Simulation summary

[r2SCAN meta-GGA] ScGa (Cmcm): PDOS(EF) of scandium 3d orbitals per eV per atom of Sc = 0.96, PDOS(EF) of gallium 4s orbitals per eV per atom of Ga = 0.011, PDOS(EF) of gallium 4p orbitals per eV per atom of Ga = 0.27
[r2SCAN meta-GGA] VPdPt (Cmcm): vanadium electric field gradient (Vzz) = 1.99 ×10²¹ V/m², magnitude of the V quadrupole coupling constant = 2.50 MHz, highest ν_NQR(V) = 0.535 MHz, palladium electric field gradient (Vzz) = 4.21 ×10²¹ V/m², asymmetry parameter η of the Pd EFG tensor = 0.14
[r2SCAN meta-GGA] Y₄RuIn (F4̄3m): R(450 nm) = 55 %, R(550 nm) = 54 %, R(633 nm) = 49 %, R(650 nm) = 49 %
[r2SCAN+rVV10] SrLuCuTeSe2 (Cmcm): strontium electric field gradient (Vzz) = -2.80 ×10²¹ V/m², asymmetry parameter η of the Sr EFG tensor = 0.57, magnitude of the Sr quadrupole coupling constant = 20.6 MHz, highest ν_NQR(Sr) = 3.35 MHz, lutetium electric field gradient (Vzz) = 4.52 ×10²¹ V/m², asymmetry parameter η of the Lu EFG tensor = 0.53
[r2SCAN meta-GGA] Tl₂F₅ (C2/c): Drude plasma frequency = 2.99 eV, rms Fermi velocity ⟨v_F²⟩^(1/2) = 5.36 ×10⁵ m/s, ρ0 × λ = 30.6 ×10⁻¹⁶ Ω m², lowest free-carrier plasma energy = 2.82 eV, ωp,max = 3.26 eV, resistivity scaling figure of merit ρλ for the best axis = 27.6 ×10⁻¹⁶ Ω m²
[r2SCAN meta-GGA] SrTi4(AsO4)6 (R-3), at 300 K: single-grain lattice thermal conductivity κl (c axis, 100 nm grain) = 1.3 W/(m·K)
[r2SCAN shifted to the HSE06 gap] Li₃Ce₂ScSe₆ (C2/m): calculated absorption onset energy minus bandgap = 0.57 eV, lowest photon energy with direct absorption coefficient α_dir ≥ 10 μm⁻¹ = 4.85 eV, coefficient of direct absorption for 589 nm light = 0.00 per μm, photovoltaic efficiency limit of a 0.5 μm film from direct optical transitions = 3.2 %
[r2SCAN+rVV10] Cs2PoI6 (Fm-3m), (111) surface, ending in CsI3 over Po, from the bulk band edges: surface ionization energy = 5.96 eV
[r2SCAN+U, by a search for non-collinear orders] Cu₄V₃O₈ (R3): total magnetization from a noncollinear calculation = 3.00 μB per formula unit
[r2SCAN meta-GGA] LiBO₂ (I4̄2d): mean atomic volume = 7.1 Å³/atom [measured: LiBO2 (P21/c): volume = 9.26 Å³/atom (diffraction)]
[r2SCAN meta-GGA] Sc (R3̄m): mean atomic volume = 24.9 Å³/atom [measured: Sc (P63/mmc): volume = 24.81 Å³/atom (diffraction)]
[r2SCAN+rVV10 with HSE06 band edges] Fm3̄m KI(100) grown on Pnma Ca₂Si(001): valence band step from Ca₂Si to KI = -4.10 eV, conduction band step from Ca₂Si to KI = -0.0691 eV